Formula  Space group  System  measured  Theory  Result
rock-salt ScN  Fm-3m  -  a = 4.44 Å (diffraction), density = 4.298 g/cm³ (X-ray)  DFT (r2SCAN)  lattice constant a 4.510 Å; density 4.270 g/cm³; mean distance to the nearest neighbour 2.255 Å; mean distance from N to its 6 nearest neighbours 2.255 Å
tetragonal BaTiO3  P4mm  -  a = 4, c = 4.03 Å (tetragonal perovskite (E2_1))  AM05  lattice constant a 3.955 Å; lattice constant c 4.086 Å
Zr2Co2Al  No. 127  -  -  DFT (r2SCAN)  lattice constant a 6.925 Å; lattice constant c 3.316 Å; density 6.835 g/cm³; mean distance to the nearest neighbour 2.576 Å; shortest distance between two atoms 2.530 Å
Na2ZnSiSe4  No. 82  -  -  hybrid DFT (HSE06)  lattice constant a 6.583 Å; lattice constant c 9.591 Å; density 3.638 g/cm³; mean distance to the nearest neighbour 2.458 Å; shortest distance from Na to its first shell of neighbours 2.840 Å; longest distance from Na to its first shell of neighbours 2.992 Å
Sc2Pd8Te  No. 123  point defect Y_{Sc}, 1 in 6  -  DFT (r2SCAN)  lattice constant a 4.046 Å; lattice constant c 11.36 Å; mean distance from the doped site to its 12 nearest neighbours 2.872 Å; change in volume per atom 1.133 %
Sc2SbSe  R-3m  -  -  DFT (PBEsol)  lattice constant a 3.940 Å; lattice constant c 19.59 Å; density 5.497 g/cm³; mean distance to the nearest neighbour 2.768 Å
Ti2NbAl5  No. 139  point defect Zn_{Al} (next to 8 Al and 4 Nb), 1 in 25  -  DFT (r2SCAN)  lattice constant a 3.936 Å; lattice constant c 16.36 Å; mean distance from the doped site to its 12 nearest neighbours 2.835 Å; change in volume per atom -0.176 %
anglesite (lead sulfate)  -  -  a = 8.48 Å (synchrotron powder XRD, on the paper's own axes)  r2SCAN0  lattice constant a 8.438 Å; lattice constant b 5.405 Å; lattice constant c 6.964 Å